ordered BaMg1.5Zn0.5 (R-3m) by r²SCAN+rVV10 -> ρ 3.67 g/cm3, cohesion energy 2.00 eV atom⁻¹, N(EF) 1.207 per eV per atom
trilithium nitride (Li3N) (Pm-3n) by r²SCAN -> mean atomic volume 7.8 A^3/atom [lab value: Li3N (P6/mmm): volume 11.36 Å³/atom (diffraction)]
ordered In0.5Ga0.5N (R3m), +3.6% [0001] uniaxial strain by GGA-PBEsol -> lattice parameter a 3.324 Å, cell parameter along the c axis 17.14 Å, ρ 6.454 g/cm3, mean nearest-neighbor separation 2.013 Å, shortest In–X distance (X in the first shell) 2.121 Å, longest In bond length in the first coordination shell 2.212 Å
ScAuC (P63mc) by r²SCAN -> hole effective mass mh* harmonically averaged over directions 0.385 m_e
calcium pyrotantalate (Ca2Ta2O7) (P2_1) by r²SCAN -> computed smallest valence-to-conduction band separation at the same k-point 3.95 eV
half-Heusler HfCoSb by r²SCAN -> DOS effective mass of electrons mde 3.67 m_e, smallest principal value of the conduction-band effective mass tensor 1.30 m_e, effective electron mass mn* in the direction of largest mass 1.30 m_e, vertical energy gap from the conduction band edge to the next band up 1.11 eV, m*_DOS,h 6.53 m_e, smallest principal effective mass of holes 1.21 m_e
Au1 Ir1 Sc2 (Fm-3m) by r²SCAN -> spectral width of the hyperbolic region 0.00 eV, chroma C* 20, lightness in CIE L*a*b* colour space 72, CIE a* 9, CIE b* 18, smallest eigenvalue of the plasma frequency tensor 6.02 eV
Li2 P2 Si1 (Cc) by r²SCAN+rVV10 -> mean atomic volume 17.0 A^3/atom
Au1 Cl2 K3 (I4/mmm) by r²SCAN+rVV10 -> mean atomic volume 32.0 A^3/atom
C4 Hf1 Nb4 Sn1 (R3m) by GGA-PBEsol -> computed band gap 0.00 eV
O2 Rb1 Sc1 (P6_3/mmc) by HSE -> computed band gap 5.09 eV
boron nitride (BN) (F-43m) by revPBE -> computed band gap 4.53 eV [lab value: band gap 6.27 eV (β, indirect)]
ZrO2: monoclinic ZrO2 with 2 C and 1 Y added, and 1 Zr removed, in charge state −1, structure 1041e8 by r²SCAN -> energy relative to the starting structure -4.06 eV
nitronium nitrate (nitrogen(V) oxide), gap: G0W0 by the Bethe-Salpeter equation (on r²SCAN's bands, from G0W0's gap) -> computed excitation energy of the lowest bright exciton (using the G0W0 quasiparticle gap) 3.92 eV
γ-trigermanium tetranitride (Fd-3m) by HSE -> computed band gap 3.46 eV
ordered Mg0.75Zn0.25S (I-42m) by r²SCANh -> mean atomic volume 21.9 A^3/atom